PBE gives MnWO4 in P2/c an average volume per atom of 11.6 A^3/atom. Experimentally, it has a volume of 11.53 Å³/atom (diffraction).
r2SCAN predicts that chromium phosphide (CrP<sub>3</sub>) in Pnma has an average volume per atom of 16.7 A^3/atom.
non-SCC DFTB (tight binding) gives wurtzite boron nitride (-2% biaxial strain parallel to (10-10)) an average volume per atom of 6.1 A^3/atom. Measurements on unstrained BN (F-43m) find a volume of 5.91 Å³/atom (diffraction).
r2SCAN predicts that MgMnZn4 in F-43m has an average volume per atom of 15.1 A^3/atom.
r2SCAN gives C4INdSe in P-3m1 an average volume per atom of 22.5 A^3/atom.
PBE predicts that TaNiB in Cmcm has an average volume per atom of 11.2 A^3/atom.
r2SCAN predicts that rubidium neodymium oxide (RbNdO<sub>2</sub>) in R-3m has an average volume per atom of 18.9 A^3/atom. In experiments on RbNdO2 (R-3m), the volume is 18.70 Å³/atom (diffraction).
r2SCAN+rVV10 gives Li<sub>2</sub>SnGeS<sub>4</sub> in C2 an average volume per atom of 20.8 A^3/atom.
PBEsol gives iron lead tantalum oxide (FePb<sub>2</sub>TaO<sub>6</sub>) in Fm-3m an average volume per atom of 12.7 A^3/atom.
PBE predicts that AlB2-type titanium diboride in P6/mmm (5 GPa) has an average volume per atom of 8.4 A^3/atom. Experimentally, TiB2 (P6/mmm) at ambient pressure has a volume of 8.59 Å³/atom (diffraction).
SevenNet-l3i5 (machine-learned potential) predicts that Sn2ZnO3 in P-3m1 has an average volume per atom of 14.0 A^3/atom.
r2SCAN+rVV10 predicts that Hg(NO3)2 in Ccce has an average volume per atom of 10.7 A^3/atom.
r2SCAN gives Ta<sub>3</sub>As<sub>2</sub>Te<sub>2</sub> in R-3m an average volume per atom of 21.9 A^3/atom.
HSE06 gives rubidium thallium lutetium fluoride (Rb<sub>2</sub>TlLuF<sub>6</sub>) in Pc an average volume per atom of 21.1 A^3/atom.
SevenNet-l3i5 (machine-learned potential) gives hcp Re in P63/mmc an average volume per atom of 15.1 A^3/atom. Experimentally, Re (P63/mmc) has a volume of 14.71 Å³/atom (diffraction).
r2SCAN gives barium rhodium iodide (Ba<sub>2</sub>Rh<sub>2</sub>I) in P6<sub>3</sub>/mmc an average volume per atom of 32.6 A^3/atom.
r2SCAN predicts that strontium scandium oxide (Sr<sub>2</sub>ScO<sub>4</sub>) in I4/mmm has an average volume per atom of 15.0 A^3/atom.
PBEsol gives PtAg intermetallic in P4/mmm an average volume per atom of 15.7 A^3/atom.
SCAN predicts that L12 AuCu<sub>3</sub> (12 GPa) has an average volume per atom of 12.0 A^3/atom. When AuCu3 (Pm-3m) at ambient pressure is measured, the volume is 13.08 Å³/atom (diffraction).
PBEsol gives YScGaN3 in P3m1 an average volume per atom of 11.6 A^3/atom.
PET-OMAD-S (machine-learned potential) predicts that Na2In2Se3S in Cm has an average volume per atom of 23.0 A^3/atom.
PET-OMat-S (machine-learned potential) predicts that ZrSi<sub>2</sub>N<sub>3</sub> in P-3m1 has an average volume per atom of 9.5 A^3/atom.
GFN1-xTB (tight binding) predicts that hexagonal graphite (carbon) (-1.2% biaxial strain parallel to (0001)) has an average volume per atom of 8.4 A^3/atom. In the lab, unstrained C (P63/mmc) shows a volume of 8.82 Å³/atom (diffraction).
r2SCAN gives ZrCu intermetallic in Pm-3m an average volume per atom of 17.4 A^3/atom.
PBE gives ordered CdSe<sub>0.5</sub>Te<sub>0.5</sub> in R3m an average volume per atom of 32.9 A^3/atom.
r2SCAN gives Ti2VGeB4 in P3m1 an average volume per atom of 10.1 A^3/atom.
PBEsol predicts that hR3-calcium disilicide (uniaxial strain ε = -1.2% along [11-20]) has an average volume per atom of 21.7 A^3/atom. Experimentally, unstrained CaSi2 (P-3m1) has a volume of 22.25 Å³/atom (diffraction).
PBEsol gives cesium zinc telluride (Cs<sub>2</sub>Zn<sub>2</sub>Te<sub>5</sub>) in C2/m an average volume per atom of 35.8 A^3/atom.
r2SCAN predicts that Th2PoTe in Fm-3m has an average volume per atom of 29.8 A^3/atom.
PBE gives sodium hexafluoroantimonate (NaSbF<sub>6</sub>) in Fm-3m (2.5 GPa) an average volume per atom of 18.1 A^3/atom. Experimentally, NaSbF6 (Fm-3m) at ambient pressure has a volume of 17.13 Å³/atom (diffraction).
r2SCAN predicts that Ba2O6PaSc in I4/m has an average volume per atom of 15.6 A^3/atom.
r2SCAN gives strontium magnesium sulfide (SrMgS<sub>2</sub>) in R-3m an average volume per atom of 22.3 A^3/atom.